Simulation summary

r²SCAN predicts that Ni3Sc8 (space group C2/m, monoclinic) has a magnetic moment per atom of 0.05 μB per atom.
r²SCAN gives CuInS4Si (space group I-4, tetragonal) a magnetic moment per atom of 0.00 μB per atom.
r²SCAN gives VPt12Ga3 (space group P4/mmm) a magnetic moment per atom of 0.00 μB per atom.
r²SCAN gives CrPd8 (space group I4/mmm, tetragonal) (alternating spin-up and spin-down (101) planes) a magnetic moment per atom of 0.00 μB per atom.
r²SCAN gives L12 SiU3 a magnetic moment per atom of 0.41 μB per atom.
HSE06 gives the (100) GeO6V2 surface (space group C2/m, monoclinic) (13.8 Å thick) a magnetic moment per atom of 0.22 μB per atom.
PBEsol predicts that Ti3P-type SiTa3 has a magnetic moment per atom of 0.00 μB per atom.
r²SCAN predicts that FeGaV2 (space group Ama2, orthorhombic) has a magnetic moment per atom of 0.21 μB per atom.
r2SCAN+U gives Ba2HfO6Pu (space group R-3, rhombohedral) a magnetic moment per atom of 0.40 μB per atom.
HSE06 gives AlMn (space group P4/mmm, tetragonal) a magnetic moment per atom of 1.65 μB per atom.
r2SCAN+rVV10 gives Ga2O5Pd (space group C2/m, monoclinic) a magnetic moment per atom of 0.00 μB per atom.
HISS predicts that the (11-20) Br6CsMnSc surface (space group P312, trigonal) (6.8 Å thick) has a magnetic moment per atom of 0.56 μB per atom.
vdW-DF2 gives AlF5Fe (space group Immm, orthorhombic) a magnetic moment per atom of 0.57 μB per atom.
PBEsol predicts that Co4Fe2GeSi3 (space group Pmm2, orthorhombic) has a magnetic moment per atom of 0.44 μB per atom.
r²SCAN gives CGaMn3 (space group Pm-3m, cubic) a magnetic moment per atom of 0.00 μB per atom. In experiments on CGaMn3 (Pm-3m), the saturation moment per atom is 0.852 μB (cubic perovskite, ferromagnetic cubic phase).
r²SCAN predicts that Hf2Ir4ScZn (space group R-3m, rhombohedral) has a magnetic moment per atom of 0.11 μB per atom.
r²SCAN gives MoRe (space group Pm-3m, cubic) a magnetic moment per atom of 0.00 μB per atom.
r²SCAN predicts that BBi2Ti4 (space group I4/m, tetragonal) has a magnetic moment per atom of 0.00 μB per atom.
WC gives AuNi (space group P4/nmm, tetragonal) (8 GPa) a magnetic moment per atom of 0.23 μB per atom.
MS0 gives CrS8Sb3 (space group R-3m, rhombohedral) a magnetic moment per atom of 0.16 μB per atom.
r²SCAN gives CuMg4O5 (space group I4/mmm, tetragonal) (remark: the magnetic order is undecided) a magnetic moment per atom of 0.10 μB per atom.
r2SCAN0 predicts that F7HoSn (space group P21, monoclinic) (remark: 4f moments left out) has a magnetic moment per atom of 0.00 μB per atom.
HSEsol gives PtCo2Pd (space group P3m1) a magnetic moment per atom of 1.15 μB per atom.
TM predicts that CrP2Se6 (space group R3) has a magnetic moment per atom of 0.22 μB per atom.
r²SCAN gives EuGe3Pt (space group I4mm, tetragonal) a magnetic moment per atom of 1.36 μB per atom. Experimentally, EuGe3Pt (I4mm) has a saturation moment per atom of 1.3 μB (BaNiSn3-type tetragonal, single crystal, in a saturating field, 1.85 K, magnetisation).
r²SCAN gives Co3Ir (space group Pmm2, orthorhombic) a magnetic moment per atom of 1.52 μB per atom.
HSE06+D3 predicts that Ga2MgSe4 (space group R-3m, rhombohedral) has a magnetic moment per atom of 0.00 μB per atom.
r²SCAN predicts that AcAg2Mg9 (space group I41/amd, tetragonal) has a magnetic moment per atom of 0.00 μB per atom.
r²SCAN gives CoPdPt14 (space group Amm2) a magnetic moment per atom of 0.00 μB per atom.
LDA gives FePd6Sb (space group P4/mmm) a magnetic moment per atom of 0.55 μB per atom.
r2SCAN+U+rVV10 gives BaBr9Cs3Mn2 (space group P-3m1, trigonal) a magnetic moment per atom of 0.00 μB per atom.
r2SCANh predicts that wolframite-type MgMoO4 has a magnetic moment per atom of 0.00 μB per atom.